Calculated properties

Within HSE06, ilmenite (FeTiO3) is found to have a volume per atom of 10.5 Å3/atom. When it is measured, the volume is 10.53 Å³/atom (diffraction).